Simulation summary

Q: What does GGA-PBEsol give for Mg2TeSe (space group P-4m2, no. 115)?
A: The linear CTE α_avg (300 K) is 4.725 ppm/K, the Grüneisen parameter at 300 K is 0.452, the Cp (300 K) is 93.24 J/(mol K) and the absolute entropy at 298.15 K is 144.24 J/(mol K).

Q: What does GGA-PBEsol give for fluorite-type SrCl2?
A: The linear CTE α_avg (300 K) is 22.84 ppm/K, the Grüneisen parameter at 300 K is 1.817, the Cp (300 K) is 74.67 J/(mol K) and the absolute entropy at 298.15 K is 113.97 J/(mol K).
Experiment gives it a linear thermal expansion coefficient of 29 10⁻⁶/K (approximate, from initial measurements), a heat capacity of 75.6 J/(mol K) (298.15 K, evaluated compilation) and a standard entropy of 120 J/(mol K) (298 K).

Q: What does r²SCAN give for ilmenite CdSnO3 (space group R-3)?
A: The linear CTE α_avg (300 K) is 6.868 ppm/K, the Grüneisen parameter at 300 K is 1.214, the Cp (300 K) is 99.30 J/(mol K) and the absolute entropy at 298.15 K is 106.95 J/(mol K).

Task: estimate the GGA-PBEsol result for SrCaCu4Si4 (space group Cmmm, no. 65).
Answer: linear CTE α_avg (300 K) 12.81 ppm/K, Grüneisen parameter at 300 K 1.621, Cp (300 K) 234.3 J/(mol K) and absolute entropy at 298.15 K 292.9 J/(mol K)

Q: What does r²SCAN give for 3C-SiC (space group F-43m)?
A: The linear CTE α_avg (300 K) is 2.325 ppm/K, the Grüneisen parameter at 300 K is 0.742, the Cp (300 K) is 26.64 J/(mol K) and the absolute entropy at 298.15 K is 16.184 J/(mol K).
When it is measured, the linear thermal expansion coefficient is 4.4 10⁻⁶/K (β, ceramic, sintered with B and C additives), the heat capacity is 27 J/(mol K) (3C, 298 K) and the standard entropy is 16.61 J/(mol K) (cubic, beta, 298.15 K). When SiC (phase not stated) is measured, the Grüneisen parameter is 0.76 (300 K).

Q: What does r²SCAN give for rock-salt RbI?
A: The linear CTE α_avg (300 K) is 38.83 ppm/K, the Grüneisen parameter at 300 K is 1.588, the Cp (300 K) is 52.28 J/(mol K) and the absolute entropy at 298.15 K is 117.20 J/(mol K).
Measurements on it find a linear thermal expansion coefficient of 38 10⁻⁶/K (295 K, compiled room-temperature measurements), a Grüneisen parameter of 1.41 (298.15 K, thermodynamic), a heat capacity of 53.2 J/(mol K) (298 K) and a standard entropy of 118.4 J/(mol K) (298 K).

Q: What does r²SCAN give for Ca3PbF8 (space group Pm-3m)?
A: The linear CTE α_avg (300 K) is 17.57 ppm/K, the Grüneisen parameter at 300 K is 1.788, the Cp (300 K) is 274.8 J/(mol K) and the absolute entropy at 298.15 K is 307.7 J/(mol K).

Task: estimate the PET-OMAD-S (machine-learned potential) result for Pd2AlSn3 (space group Pn-3m, no. 224).
Answer: linear CTE α_avg (300 K) 14.53 ppm/K, Grüneisen parameter at 300 K 2.042, Cp (300 K) 148.02 J/(mol K) and absolute entropy at 298.15 K 234.90 J/(mol K)